DFT results

With r2SCAN, we obtain for GaNiSi in P4/nmm a wavelength at the reflectance minimum of 580 nm and a R_min at the reflectivity dip of 32 %.
With r2SCAN+rVV10, we obtain for stannite Cu2HgSiTe4 a main component Vzz of the EFG tensor at Te of 37.3 ×10²¹ V/m² and an EFG asymmetry (Te) of 0.63.
With r2SCAN, we obtain for AlMg2NbO6 in Pna2_1 a bulk modulus of 157 GPa.
With r2SCAN, we obtain for a neutral palladium-site vacancy in Ga3PdSr in Cmcm (Pd-rich) a formation energy before geometry optimization of 2.27 eV and a total magnetic moment change ΔM of 0.0 μ_B.
With r2SCAN+rVV10, we obtain for Sr2AsH in P21/c a C44 of 23.1 GPa, a C55 of 25.1 GPa, a C66 of 31.8 GPa, a C15 of 5.6 GPa, a C25 of -5.3 GPa and a C35 of -0.4 GPa.
Calculations on Ca3Cl2Fe2O5 in I4/mmm with HSE06 yield a calculated minimum direct band gap of 3.72 eV. Measurements on Ca3Cl2Fe2O5 (I4/mmm) find an optical gap of 2.08 eV (from a direct-gap Tauc fit, at an unstated temperature, by optical absorption).
With r2SCAN, we obtain for AgF2O2Ta in P2_1/m an electron occupation of the 4d subshell per silver atom of 9.9, a centroid of the occupied Ag 4d PDOS (E_VBM = 0) of -1.26 eV, an electron occupation of the 5d subshell per tantalum atom of 2.3, a centroid of the occupied Ta 5d PDOS (E_VBM = 0) of -4.84 eV, an electron occupation of the 2p subshell per oxygen atom of 4.9 and a centroid of the occupied O 2p PDOS (E_VBM = 0) of -3.35 eV.
Calculations on the (201) face of strontium peroxide (SrO2) in Pa-3 with r2SCAN yield an E_surf of 0.66 J/m2.